anisotropic Eliashberg theory in r2SCAN run on Heusler ScCu2Ga [Fm-3m, #225] finished: Tc within anisotropic Migdal-Eliashberg theory at the r2SCAN level = 0.0 K
r²SCAN run on NiPd2Te2 (nickel palladium telluride) [P321, #150], (10-10) face, NSP calculation finished: work function φ = 4.97 eV
r²SCAN run on Ca2Pt3CuGe4 [P-4m2] finished: per-atom electron population of the occupied Pt(5d) states = 9.0, occupied Pt 5d band centre relative to E_F = -4.02 eV, per-atom electron population of the occupied Cu(3d) states = 9.7, occupied Cu 3d band centre relative to E_F = -3.28 eV, per-atom electron population of the occupied Ge(4s) states = 1.5, occupied Ge 4s band centre relative to E_F = -9.12 eV
r²SCAN run on Nb2V3Cr intermetallic [R-3m, #166] finished: calculated E_gap = 0.00 eV
r²SCAN run on Ag2CdGeS4 [Pmn21] (remark: signs depend on the cell's orientation) finished: piezoelectric constant e15 = -0.17 C m⁻², piezoelectric constant e24 = -0.21 C m⁻², piezoelectric constant e31 = -0.16 C m⁻², piezoelectric constant e32 = -0.25 C m⁻², piezoelectric constant e33 = 0.44 C m⁻²
r2SCAN+rVV10 run on C12H13N3O5 [P-1, #2] finished: E_f = -0.26 eV per atom
r²SCAN run on MnV2Te4 (manganese vanadium telluride) [C2/m, #12] finished: mean Mn Bader volume = 13.6 Å3, mean V Bader volume = 12.3 Å3, mean Te Bader volume = 34.6 Å3
HSE06 with spin–orbit coupling run on SrIr2Ge2 (strontium iridium germanide) [I4/mmm, #139], holes finished: S at carrier concentration 1e+18 cm⁻³ and T = 900 K = -2 μV K⁻¹, S at carrier concentration 1e+19 cm⁻³ and T = 900 K = -2 μV K⁻¹, S at carrier concentration 1e+20 cm⁻³ and T = 900 K = -2 μV K⁻¹, S at carrier concentration 1e+21 cm⁻³ and T = 900 K = -2 μV K⁻¹
r2SCAN with HSE06 band edges run on ordered Hg0.5Cd0.5O [C2/m, #12], mercury self-interstitial, in equilibrium with the competing phases the host would decompose into (remark: further charges may be stable; The perfect crystal gains by a distortion that a defect or a carrier set off in another calculation, so it is probably unstable at 0 K, and these numbers are for the undistorted form) finished: formation energy at the VBM for charge state +1 = 1.75 eV, formation energy at the VBM for charge state 0 = 2.99 eV
WC run on IrGe (iridium germanide) [P2_13, #198] finished: density of electronic states g(E) within roughly 0.2 eV on either side of the Fermi level = 0.188 states/eV per atom
r2SCAN with spin–orbit coupling run on CuBeGaSe3 (copper beryllium gallium selenide) [Cm, #8], conduction electrons finished: maximum PF/τ at room temperature with a Seebeck coefficient of at least 100 μV/K in magnitude = 4.7 ×10¹⁰ W/(m K² s)
HSE run on Al40O60 glass (at.%), vanadium replacing aluminum, mean of the individual site values (remark: this method missed its lab check; a learned potential made the glass) finished: vertical trap level above the valence band edge for q = +2 → +1 = 2.34 eV, vertical defect level below E_c, charge state +2 to +1 = 3.12 eV, vertical trap level above the valence band edge for q = +1 → 0 = 4.06 eV, vertical defect level below E_c, charge state +1 to 0 = 1.40 eV, vertical trap level above the valence band edge for q = 0 → +1 = 0.89 eV, vertical defect level below E_c, charge state 0 to +1 = 4.57 eV
HSE run on GaGeSbO6 [P4_2nm, #102] finished: largest eigenvalue of the κ_l tensor at room temperature (HSE06 + BTE) = 30.77 W/(m K)
r2SCAN with spin–orbit coupling run on GeTeSe [Immm], electrons (remark: The undoped crystal's own electrons and holes change the coefficient by 10 μV/K or more up to 10²¹ per cm³ at 300 K, up to 10²¹ at 600 K and up to 10²¹ at 900 K, and the second set's often at heavier doping and lower temperature too. Those values, of which some even have their sign reversed, hang on the overlap, and on giving electrons and holes the same relaxation time. r2SCAN can close a real gap) finished: S at carrier concentration 1e+18 cm⁻³ and T = 300 K = 6 μV K⁻¹, S at carrier concentration 1e+19 cm⁻³ and T = 300 K = 5 μV K⁻¹, S at carrier concentration 1e+20 cm⁻³ and T = 300 K = 3 μV K⁻¹, S at carrier concentration 1e+21 cm⁻³ and T = 300 K = -13 μV K⁻¹
PET-OMAD-S (machine-learned potential) run on La4AgZn2Al intermetallic [C2/m, #12] (remark: doubtful: it relaxed to a cell whose proportions differ from the given one's by over 8%) finished: E_f = -0.36 eV per atom
r2SCAN+U run on Cu5Mn2(PO4)4(OH)2 [P-1, #2] finished: first-order pressure coefficient of the electronic gap = 0.5 meV/GPa, calculated change in band gap per unit volumetric strain = -0.05 eV, volume scaling exponent of the magnetic moment = 0.05, K = 106 GPa
r²SCAN run on rock-salt AgCl [Fm-3m] (remark: without LO-TO splitting) finished: ω_max(Γ) = 115 cm^-1 [lab value: highest zone-centre phonon 119 cm⁻¹ (25 K, far-infrared reflection)]
r2SCAN+U shifted to the HSE06 gap run on MgNiP2O7 [P-1, #2] finished: n at 589 nm along the indicatrix axis 36° from the crystallographic c axis = 1.65, 589 nm refractive index along an indicatrix axis inclined at 52° to a = 1.68, n(589 nm) at 26° from the b axis = 1.69
r2SCAN+rVV10 run on C14H16B2FeO4 [C2/m, #12] finished: iron electric field gradient (V_zz) = 11.2 ×10²¹ V/m², electric field gradient asymmetry η at the iron nucleus = 0.29, boron electric field gradient (V_zz) = 2.81 ×10²¹ V/m², electric field gradient asymmetry η at the boron nucleus = 0.59, modulus of the boron nuclear quadrupole coupling e²Qq/h = 2.76 MHz, highest B NQR frequency = 1.46 MHz
r2SCAN+U run on Sr2Ru3O8 (strontium ruthenium oxide) [C2/m, #12] finished: magnetic moment per atom = 0.00 μB/atom
r2SCAN+rVV10 with HSE06 band edges run on PtTeS/WSSe bilayer (remark: unreliable, as it has next to no gap; this method failed a lab check: barrier for holes) finished: ΔE_v (WSSe relative to PtTeS) = 1.05 eV
r2SCAN+rVV10 shifted to the HSE06 gap run on RaSeF [C2/m] finished: static index of refraction (electronic only) = 2.01, optical dielectric constant = 4.03, n(589 nm) = 2.07, optical birefringence (λ → ∞) = 0.225, Δn at 589 nm = 0.249, V_d = 19
r2SCAN+rVV10 run on C4H8N2S2 [C2/c, #15], under an applied pressure of 2 GPa finished: electron effective mass = 1.17 mₑ
r2SCAN+rVV10 run on PbHfCl6 [P-31c] finished: E above hull = 15 meV/atom, E_coh = 4.10 eV per atom, mass density = 4.14 g/cm³, formation energy with SOC = -1.848 eV per atom
r²SCAN run on Hf2MoRu5B2 (hafnium molybdenum ruthenium boride) [P4/mbm, #127] finished: volume per atom = 13.5 Å^3/atom
r2SCAN with HSE06 band edges run on Cu2ZnSnSe3S [P1, #1], zinc vacancy, growth conditions most conducive to defect formation finished: formation energy at the VBM for charge state 0 = 1.80 eV, formation energy at the VBM for charge state -1 = 1.83 eV, formation energy at the VBM for charge state -2 = 1.96 eV
r2SCAN with HSE06 band edges run on BaPdTeO6 [P312, #149], oxygen self-interstitial, in equilibrium with the competing phases the host would decompose into finished: formation energy at the VBM for charge state 0 = 2.09 eV, formation energy at the VBM for charge state -1 = 6.22 eV, formation energy at the VBM for charge state -2 = 9.47 eV
r2SCAN+U run on BaCuO2 (barium copper oxide) [P6_3/mmc, #194] finished: average copper spin moment with its induced spin polarisation included = 1 μB
r²SCAN run on Nb6PdAu [Cmmm] finished: interband imaginary permittivity ε″ at 3 eV = 16, interband imaginary permittivity ε″ at 5 eV = 10
r2SCAN+rVV10 run on Ag(BF4)2 [C2/m, #12] finished: exfoliation energy (E_exf) = 22.5 meV/Å^2, E_exfol/atom = 53 meV/atom, monolayer ionization energy = 10.35 eV, electron affinity (EA) of a single layer = 9.26 eV, monolayer total magnetic moment = 1 μB per formula unit
r2SCAN+D3(BJ) run on Pt3Cu intermetallic [C2/m, #12], neutral platinum vacancy (next to 12 Pt), 36 atoms/cell finished: density of electronic states g(E) within roughly 0.4 eV on either side of the Fermi level = 0.974 states/eV per atom
r²SCAN run on IrCuAl2 intermetallic [Cmme, #67], under an applied pressure of 3 GPa finished: density of electronic states g(E) within roughly 0.2 eV on either side of the Fermi level = 0.074 states/eV per atom